DFT-PBEsol predicts that cubic MgLuYAl [F4̄3m, #216] has a lowest q = 0 optical phonon frequency ν_opt (minus sign if imaginary) of 130.7 cm⁻¹, an average linear CTE at 300 K of 12.41 ppm/K, a Grüneisen coefficient at a temperature of 300 K of 1.316, a C_p at 300 K of 97.08 J/(mol K) and a standard entropy at 298.15 K of 142.20 J/(mol K). DFT-PBEsol predicts that TaAs [P-6m2] has a lowest q = 0 optical phonon frequency ν_opt (minus sign if imaginary) of 248.9 cm⁻¹, an average linear CTE at 300 K of 5.953 ppm/K, a Grüneisen coefficient at a temperature of 300 K of 1.443, a C_p at 300 K of 46.92 J/(mol K) and a standard entropy at 298.15 K of 60.62 J/(mol K). DFT-PBEsol gives tetragonal ordered Mg₀.₄Cd₀.₆Se [I4̄m2, #119] a lowest q = 0 optical phonon frequency ν_opt (minus sign if imaginary) of 35.42 cm⁻¹, a Grüneisen coefficient at a temperature of 300 K of 0.295, a C_p at 300 K of 47.30 J/(mol K) and a standard entropy at 298.15 K of 79.80 J/(mol K). DFT-PBEsol predicts that TiO₂(B) (TiO2) has a lowest q = 0 optical phonon frequency ν_opt (minus sign if imaginary) of 121.3 cm⁻¹, an average linear CTE at 300 K of 3.352 ppm/K, a Grüneisen coefficient at a temperature of 300 K of 0.750, a C_p at 300 K of 55.80 J/(mol K) and a standard entropy at 298.15 K of 50.85 J/(mol K). Experimentally, TiO2 (phase not stated) has a heat capacity of 55.48 J/(mol K) (298 K). Experimentally, TiO2 (rutile, P42/mnm) has a linear thermal expansion coefficient of 8.3 10⁻⁶/K (commercial ceramic) and a Grüneisen parameter of 1.3 (298 K). Experimentally, TiO2 (tetragonal (γ)) has a standard entropy of 50 J/(mol K) (298 K). PET-OMAD-S (machine-learned potential) predicts that 4H-Cu has a lowest q = 0 optical phonon frequency ν_opt (minus sign if imaginary) of 77.40 cm⁻¹, an average linear CTE at 300 K of 15.56 ppm/K, a linear thermal expansion coefficient perpendicular to the c axis at 300 K of 14.79 ppm/K, an α_c at 300 K of 17.10 ppm/K, a Grüneisen coefficient at a temperature of 300 K of 2.059 and a C_p at 300 K of 24.19 J/(mol K). As measured, Cu (Fm-3m) has a linear thermal expansion coefficient of 16.8 10⁻⁶/K (hard-drawn). As measured, Cu (cubic, Fm-3m) has a linear thermal expansion coefficient of 17 10⁻⁶/K (298 K). As measured, Cu (fcc, Fm-3m) has a linear thermal expansion coefficient of 16.6 10⁻⁶/K (293 K) and a Grüneisen parameter of 1.96. As measured, Cu (phase not stated) has a heat capacity of 24.4 J/(mol K) (300 K, oxygen-free high conductivity copper). DFT-PBEsol gives B20 CoSi [P213] a lowest q = 0 optical phonon frequency ν_opt (minus sign if imaginary) of 202.8 cm⁻¹, an average linear CTE at 300 K of 8.271 ppm/K, a Grüneisen coefficient at a temperature of 300 K of 1.815, a C_p at 300 K of 42.68 J/(mol K) and a standard entropy at 298.15 K of 40.18 J/(mol K). Experiment gives it a linear thermal expansion coefficient of 11.1 10⁻⁶/K (293 to 1073 K), a heat capacity of 10.6 cal/(mol K) (293 K) and a standard entropy of 10.3 cal/(mol K) (single crystal, 298 K). DFT-PBEsol gives monoclinic AlNbO4 [C2/m] a lowest q = 0 optical phonon frequency ν_opt (minus sign if imaginary) of 120.6 cm⁻¹, an average linear CTE at 300 K of 3.172 ppm/K, a Grüneisen coefficient at a temperature of 300 K of 0.714, a C_p at 300 K of 105.84 J/(mol K) and a standard entropy at 298.15 K of 90.60 J/(mol K). When it is measured, the heat capacity is 98.88 J/(mol K) (polycrystal, 273 K, DSC). DFT-PBEsol predicts that monoclinic MgBe₂Te₃ [Cc, #9] has a lowest q = 0 optical phonon frequency ν_opt (minus sign if imaginary) of 53.28 cm⁻¹, an ε_∞ (isotropic average) of 7.002, an average linear CTE at 300 K of 6.734 ppm/K, a Grüneisen coefficient at a temperature of 300 K of 0.717, a C_p at 300 K of 131.16 J/(mol K) and a standard entropy at 298.15 K of 183.96 J/(mol K).